Calculated properties

Q: What does DFT (r2SCAN) give for AgZnAl2 (P4mm)?
A: The average Bader volume of Ag is 18.6 Å3, the average Bader volume of Zn is 15.6 Å3 and the average Bader volume of Al is 14.7 Å3.

Task: estimate the r2SCAN shifted to the HSE06 gap result for orthorhombic AuCrSnS₃ (Cmcm, no. 63).
Answer: refractive index n (λ → ∞) 3.57, electronic contribution to the dielectric constant 12.8, 589 nm refractive index 3.99, long-wavelength refractive-index anisotropy 0.127, 589 nm birefringence 1.031 and direct absorption onset at α = 1 μm⁻¹ 1.45 eV

Q: What does DFT-PBEsol give for the Bi_{Ca} defect (12-fold site) in orthorhombic Ca₂AsH (Cmcm, no. 63) (1 of 16 replaced)?
A: The substitutional energy is 2.61 eV.

Task: estimate the DFT (r2SCAN) result for the (001) facet of FeB-type EuCu (Eu-terminated, with Cu beneath).
Answer: vertical relaxation of surface europium (negative towards the centre of the slab) 0.07 angstrom

Task: estimate the r2SCAN+rVV10 result for rhombohedral Bi₂InSe₄ (R-3m, no. 166).
Answer: average volume per atom 27.7 Å³/atom

Q: What does r2SCAN and HSE06 give for orthorhombic Eu₂Si₅N₈ (Pmn2₁, no. 31)?
A: The ν of the strongest IR band is 813 1/cm, the absolute infrared intensity of the most intense band is 2588 km/mol, the IR intensity summed over all modes is 18675 km/mol and the highest infrared-active longitudinal optical mode frequency is 1165 1/cm.

Task: estimate the DFT (r2SCAN) result for orthorhombic Ag₃Au₂Zn (Cmmm, no. 65).
Answer: imaginary part of the interband dielectric function at 0.5 eV 79, imaginary part of the interband dielectric function at 0.75 eV 31, imaginary part of the interband dielectric function at 1 eV 15, imaginary part of the interband dielectric function at 1.25 eV 9.2, imaginary part of the interband dielectric function at 1.5 eV 5.2 and imaginary part of the interband dielectric function at 2 eV 3.7

Q: What does HSE06 with spin–orbit coupling give for p-type transport in monoclinic Ba₂ZnSbP (P2₁/m, no. 11)?
A: The Seebeck coefficient (1e+18 cm⁻³ doping, 300 K) is 380 μV/K, the Seebeck coefficient (1e+19 cm⁻³ doping, 300 K) is 196 μV/K and the Seebeck coefficient (1e+20 cm⁻³ doping, 300 K) is 71 μV/K.

Task: estimate the hybrid DFT (HSE06) result for orthorhombic LiCaAs (Pnma, no. 62).
Answer: theoretical smallest valence-to-conduction band separation at the same k-point 1.82 eV and theoretical fundamental gap including spin–orbit effects 1.76 eV

Task: estimate the hybrid DFT (HSE06) result for K2UPuO6 (Fm-3m).
Answer: theoretical smallest valence-to-conduction band separation at the same k-point 3.14 eV

Q: What does PBEsol, with HSE06's band energies give for zincblende cadmium selenide?
A: The relative contribution of acoustic modes to the resistivity of holes, to the nearest 5% is 10 %, the momentum relaxation time τm for holes is 26 fs, the mobility of holes along the most favourable axis, computed using full matrix elements is 64 cm²/(V s), the thermopower magnitude at a hole density of 10¹⁸ cm⁻³ from the same model is 480 μV/K, the m*_DOS,h (HSE06 bands) is 1.05 m0 and the hole mobility weighted by the density-of-states effective mass to the power 3/2 is 69 cm²/(V s).

Task: estimate the DFT (r2SCAN) result for tetragonal Ti₅Rh₄Cu (P4/mmm, no. 123).
Answer: electric field gradient Vzz at Cu 2.93 ×10²¹ V/m², EFG asymmetry (Cu) 0.00, magnitude of the Cu quadrupole coupling constant 15.6 MHz and highest-frequency Cu NQR line 7.80 MHz

Task: estimate the DFT (r2SCAN) result for cubic TaCoCuAl (F-43m, no. 216).
Answer: nearest-neighbour Co–Al distance 2.58 angstrom, nearest-neighbour Ta–Co distance 2.58 angstrom and nearest-neighbour Ta–Cu distance 2.58 angstrom

Q: What does r2SCAN+D3(BJ) give for chalcopyrite CuBSe₂ (I-42d, no. 122) (+1.5% equibiaxial strain in (001))?
A: The lowest zone-center optical phonon frequency (negative if imaginary) is 74.79 1/cm, the ε∞ (isotropic average) is 8.783 and the n∞ (orientational average) is 2.964.

Q: What does DFT (r2SCAN) give for cubic ScPdAuZn (F-43m, no. 216)?
A: The average volume per atom is 16.5 Å³/atom.

Q: What does DFT (r2SCAN) give for rhombohedral Zr₃Cu₂Al₇ (R-3m, no. 166)?
A: The average Bader volume of Zr is 17.1 Å3, the average Bader volume of Cu is 22.3 Å3 and the average Bader volume of Al is 14.4 Å3.

Q: What does r2SCAN+rVV10 shifted to the HSE06 gap give for orthorhombic Ba₄PbBr₁₀ (Immm, no. 71)?
A: The direct absorption onset at α = 1 μm⁻¹ is 4.70 eV, the theoretical excess of the optical onset over the energy gap is 0.12 eV, the direct absorption onset at α = 10 μm⁻¹ is 4.91 eV, the linear absorption coefficient (direct transitions, 589 nm) is 0.00 per μm and the theoretical maximum power conversion efficiency of a 0.5 μm thick solar cell from direct absorption is 0.0 %.

Task: estimate the r2SCAN+rVV10 result for orthorhombic ordered SbTe₀.₅S₂.₅ (Cmcm, no. 63).
Answer: average Bader volume of Sb 23.4 Å3, average Bader volume of Te 22.2 Å3 and average Bader volume of S 29.9 Å3

Task: estimate the DFT (r2SCAN) result for the (0001) facet of TiP-type hafnium phosphide (P6₃/mmc, no. 194) (terminated by a half-occupied layer of P, with Hf beneath).
Answer: mean tensile surface stress (τ11 + τ22)/2 1.4 N/m

Task: estimate the hybrid DFT (HSE06) result for monoclinic ZnMnIn₄S₈ (Cm, no. 8).
Answer: electronic contribution to the dielectric constant 5.66, refractive index (RI) 2.38, Δn 0.059, reflectivity below the band gap 0.167 and optical polarizability 47.0 Å³ per formula unit

Q: What does DFT (r2SCAN) give for rhombohedral LaMgAu₄Sn₂ (R-3m, no. 166)?
A: The unscreened intraband plasma energy is 4.31 eV, the minimum unscreened plasma energy over polarizations is 3.65 eV, the first (lowest) plasmon energy is 12.06 eV, the negative of the ratio of the real to the imaginary part of the permittivity at 633 nm is 0.31, the absorptance averaged over the solar spectrum in the opaque limit is 33 % and the visible light transmittance of a 10 nm film is 23 %.

Task: estimate the OFR2 result for orthorhombic Ti₂TaMo₃ (Cmmm, no. 65).
Answer: near-Fermi-level density of states (DOS, window half-width ≈ 0.2 eV) 1.499 states/eV per atom

Task: estimate the DFT-PBEsol result for TbTe (Fm-3m).
Answer: average volume per atom 28.2 Å³/atom
When it is measured, the volume is 28.89 Å³/atom (diffraction).

Q: What does hybrid DFT (HSE06) give for rhombohedral KInH (R-3m, no. 166)?
A: The theoretical Eg is 0.00 eV.